Task: estimate the r2SCAN result for LaIrSi (P2<sub>1</sub>3).
Answer: λ<sub>ep</sub> 0.33, share of the total EPC constant due to the three lowest-frequency phonon branches 22 %, superconducting T<sub>c</sub> 0.00 K, anisotropic T<sub>c</sub> 0.00 K, renormalized Sommerfeld coefficient γ<sub>0</sub>(1 + λ<sub>ep</sub>) 2.8 mJ/(K² mol of formula units) and N(E<sub>F</sub>) for both spins 0.29 per eV per atom
When it is measured, the superconducting temperature is 2.3 K (LaIrSi (ZrOS) type) and the Sommerfeld coefficient is 2.799 mJ/(mol K²) (at a low temperature, from the heat capacity, on a polycrystal).

Q: What does r2SCAN give for ScHf2Ga9 (P4/mmm)?
A: The E<sub>hull</sub> is 24 meV atom⁻¹, the E<sub>coh</sub> per atom is 3.95 eV per atom, the total DOS at the Fermi energy is 0.29 per eV per atom, the unrenormalised electronic heat capacity coefficient is 8.0 mJ/(mol K²), the crystal density is 8.49 g/cm3 and the DFT+SOC formation energy is -0.420 eV per atom.

Task: estimate the r²SCAN, harmonic, at constant volume result for Ni3Si4 (R-3m) (element: Ni).
Answer: molar heat capacity at constant volume at 298 K (harmonic, r²SCAN) 151.2 J/(mol K)

Task: estimate the r2SCAN result for LaPtSn<sub>2</sub> (P2<sub>1</sub>/m).
Answer: E<sub>hull</sub> 0.0 meV atom⁻¹, E<sub>coh</sub> per atom 4.98 eV per atom, total DOS at the Fermi energy 0.36 per eV per atom, unrenormalised electronic heat capacity coefficient 3.36 mJ/(mol K²), crystal density 9.37 g/cm3 and DFT+SOC formation energy -0.933 eV per atom

Task: estimate the r2SCAN result for VZn<sub>2</sub>Al<sub>8</sub> (C2/m).
Answer: E<sub>hull</sub> 62 meV atom⁻¹, E<sub>coh</sub> per atom 3.36 eV per atom, total DOS at the Fermi energy 0.37 per eV per atom, unrenormalised electronic heat capacity coefficient 9.6 mJ/(mol K²) and crystal density 3.90 g/cm3

Q: What does r²SCAN+rVV10 give for Y<sub>2</sub>TeSe (P6<sub>3</sub>/mmc)?
A: The E<sub>hull</sub> is 0.0 meV atom⁻¹, the E<sub>coh</sub> per atom is 5.32 eV per atom, the total DOS at the Fermi energy is 0.27 per eV per atom, the unrenormalised electronic heat capacity coefficient is 2.52 mJ/(mol K²), the crystal density is 6.10 g/cm3 and the DFT+SOC formation energy is -1.844 eV per atom.

Task: estimate the r2SCAN result for Pt<sub>3</sub>Sn with 2 of 5 Sn atoms replaced by Pb.
Answer: excess volume relative to the pure elements -11.1 %, enthalpy of formation from the elements -0.303 eV/atom and energy relative to competing phases 0.013 eV/atom

Task: estimate the PBEsol+DMFT result for La<sub>3</sub>CoGa<sub>3</sub>Ge<sub>2</sub> (P-62m).
Answer: Sommerfeld coefficient γ 12.186 mJ/(mol K²)